Crystal  Symmetry  Case  Method  Remark  Result  lab value
Fe4MnTi  F-43m  -  DFT-r2SCAN  -  E_form -0.12 eV/atom  -
Zn2GeSiAs4  I-4  -  DFT-r2SCAN  -  stiffness coefficient c16 0.4 GPa  -
Mo8SrC9  R3m  small pair separation  HSE12  -  density of states within about 0.4 eV of the Fermi energy 0.249 states/eV per atom  -
C15H18O2S  P2_1  -  r2SCAN+rVV10  -  effective mass of holes in the b direction 2.7 mₑ; hole effective mass along the a axis 7.4 mₑ  -
rocksalt magnesium monosulfide  -  -  DFT-r2SCAN  without LO-TO splitting  ω_max(Γ) 237 cm^-1  highest zone-centre phonon = 240 cm⁻¹ (infrared spectroscopy)
K2UO2F4  C2/m  -  r2SCAN shifted to the HSE06 gap+SOC  -  zero-frequency electronic refractive index 1.57; optical permittivity ε_opt 2.48; RI at 589 nm 1.59; double refraction at long wavelengths 0.170; birefringence (λ = 589 nm) 0.176; Abbe's number 60  -
I41/amd Sn(100) on R-3m B6P(01-12)  -  -  r2SCAN+rVV10  this method failed a lab check: work of separation  interfacial work of separation 1.79 J m⁻²  -
a-NiZrP (atomic ratio Ni:Zr:P = 83:6:11)  -  -  DFT-r2SCAN  a learned potential made the glass  density (d) 8.463 g/cm³; energy of formation from the elements -0.191 eV/atom  -
Ca3Sc2Se6O18  R-3c  -  DFT-r2SCAN  -  average Bader volume of Ca 12.3 Å³; average Bader volume of Sc 8.3 Å³; average Bader volume of Se 16.2 Å³; average Bader volume of O 15.2 Å³  -
ThBiSb  P4/nmm  -  DFT-r2SCAN  -  hyperbolic bandwidth 0.00 eV; metric chroma (C*) 7; CIELAB lightness 72; CIE a* 3; CIELAB b* -6; lowest plasma energy ħω_p over all polarisations 2.64 eV  -
Y8GeSe3S4  R-3m  -  DFT-r2SCAN  -  shear modulus μ 52.1 GPa; modulus of elasticity 130 GPa; Poisson's ratio ν 0.25; theoretical density 5.24 g/cm³; bulk modulus 86.8 GPa; universal anisotropy index A^U 1.2  -
ScSbTe3  P3m1  temperature: 300  Boltzmann equation in PET-MAD, on a structure that the potential relaxed and DFT didn't  -  average κL at room temperature (MLIP, BTE) 2.26 W/m·K; highest principal lattice thermal conductivity at room temperature from the Peierls–Boltzmann equation with a machine-learned force field 3.04 W/m·K; κL along the lowest-κ direction at room temperature (MLIP, BTE) 0.69 W/m·K; ratio of largest to smallest principal lattice thermal conductivity at room temperature from the phonon Boltzmann equation with a machine-learnt potential 4.40; mean lattice contribution to the thermal conductivity at room temperature with all elements monoisotopic (Boltzmann equation, machine-learnt potential) 2.27 W/m·K; mean relative phonon linewidth at room temperature (BTE, machine-learning potential) 2.41 %  -